{"compound": "Y2IrPdGa4 intermetallic", "space_group": "No. 38", "method": "r²SCAN", "formation energy per atom [eV atom⁻¹]": -0.84}
{"compound": "InTa2N2", "space_group": "P-3", "method": "r²SCAN", "formation energy per atom [eV atom⁻¹]": -0.96}
{"compound": "Rh4Zn3Sn intermetallic", "space_group": "No. 139", "method": "SevenNet-0 (machine-learned potential)", "formation energy per atom [eV atom⁻¹]": -0.49}
{"compound": "barium scandium uranium oxide (Ba4ScU3O12)", "space_group": "No. 12", "method": "r²SCAN+U", "formation energy per atom [eV atom⁻¹]": -3.50}
{"compound": "C49-titanium disilicide", "method": "GGA-PBEsol", "formation energy per atom [eV atom⁻¹]": -0.67, "experiment": "TiSi2 (Fddd): formation enthalpy = -160 kJ/mol (mass spectrometry)"}
{"compound": "K3GeTe3", "space_group": "No. 15", "method": "r²SCAN+rVV10", "formation energy per atom [eV atom⁻¹]": -0.95}
{"compound": "rubidium beryllium chloride (Rb3BeCl5)", "space_group": "No. 140", "method": "r²SCAN+rVV10", "formation energy per atom [eV atom⁻¹]": -2.18}
{"compound": "NbAu intermetallic", "space_group": "No. 67", "method": "GGA-PBEsol", "formation energy per atom [eV atom⁻¹]": -0.14}
{"compound": "nickel tin silicide (Ni6Sn2Si)", "space_group": "No. 189", "method": "r²SCAN", "formation energy per atom [eV atom⁻¹]": -0.23}
{"compound": "indium gallium aluminum antimonide (In2GaAlSb4)", "space_group": "No. 160", "method": "r²SCAN", "formation energy per atom [eV atom⁻¹]": -0.22}
{"compound": "Ga3AlN3As", "space_group": "Cm", "method": "r²SCAN", "formation energy per atom [eV atom⁻¹]": -0.54}
{"compound": "barium neodymium molybdenum oxide (Ba2NdMoO6)", "space_group": "No. 2", "method": "r²SCAN+U", "formation energy per atom [eV atom⁻¹]": -2.99}
{"compound": "K2PbHgI4", "space_group": "C2/m", "method": "r²SCAN+rVV10", "formation energy per atom [eV atom⁻¹]": -1.06}
{"compound": "L21 Co2FeGa", "method": "PET-OMATPES (a learned potential that was trained on r²SCAN), at its own relaxed structure and not DFT's", "formation energy per atom [eV atom⁻¹]": -0.28, "experiment": "formation enthalpy = -103 kJ/mol (at 298 K, by direct synthesis calorimetry)"}
{"compound": "NbNi3Pt4", "space_group": "I4/mmm", "method": "r²SCAN", "formation energy per atom [eV atom⁻¹]": -0.37}
{"compound": "lanthanum cobalt antimonide (La3CoSb)", "space_group": "No. 221", "method": "r²SCAN", "formation energy per atom [eV atom⁻¹]": -0.59}
{"compound": "CaN2F2", "space_group": "No. 12", "method": "r²SCAN+rVV10", "formation energy per atom [eV atom⁻¹]": -2.47}
{"compound": "MgTaRuPt", "space_group": "F-43m", "method": "GGA-PBEsol", "formation energy per atom [eV atom⁻¹]": -0.44}
{"compound": "La4SnSe2S", "space_group": "No. 139", "method": "r²SCAN", "formation energy per atom [eV atom⁻¹]": -1.98}
{"compound": "SrNiIn", "space_group": "Pnma", "method": "r²SCAN", "formation energy per atom [eV atom⁻¹]": -0.25}
{"compound": "indium iridium sulfide (In7Ir9S24)", "space_group": "No. 146", "method": "r²SCAN+rVV10", "formation energy per atom [eV atom⁻¹]": -0.58}
{"compound": "sodium lead actinium sulfide (NaPb2AcS4)", "space_group": "No. 139", "method": "r²SCAN+rVV10", "formation energy per atom [eV atom⁻¹]": -1.40}
{"compound": "barium cobalt oxide (Ba3CoO5)", "space_group": "No. 140", "method": "r²SCAN", "formation energy per atom [eV atom⁻¹]": -2.42}
{"compound": "titanium tin antimonide (TiSnSb)", "space_group": "No. 70", "method": "r²SCAN", "formation energy per atom [eV atom⁻¹]": -0.33}
{"compound": "scandium titanium nitride (Sc4TiN4)", "space_group": "No. 87", "method": "r²SCAN", "formation energy per atom [eV atom⁻¹]": -1.88}
{"compound": "Ge2Cl3F", "space_group": "No. 2", "method": "r²SCAN+rVV10", "formation energy per atom [eV atom⁻¹]": -1.22}
{"compound": "cesium tantalum nitride (CsTaN2)", "space_group": "No. 122", "method": "GGA-PBEsol", "formation energy per atom [eV atom⁻¹]": -1.00}
{"compound": "Sr4N2AtBr", "space_group": "No. 166", "method": "r²SCAN+rVV10", "formation energy per atom [eV atom⁻¹]": -1.39}
{"compound": "Sr2Ag6AlGa3 intermetallic", "space_group": "No. 187", "method": "HSE", "formation energy per atom [eV atom⁻¹]": -0.23}
{"compound": "Cs2ZnSnTeSe3", "space_group": "No. 8", "method": "optB88-vdW", "remark": "doubtful: it includes the strain energy of another functional's geometry", "formation energy per atom [eV atom⁻¹]": -0.90}
{"compound": "Bi4As2S3", "space_group": "No. 12", "method": "r²SCAN+rVV10", "formation energy per atom [eV atom⁻¹]": -0.18}
{"compound": "Pt5Cu", "space_group": "P4/mmm", "method": "SevenNet-l3i5 (machine-learned potential)", "formation energy per atom [eV atom⁻¹]": -0.07}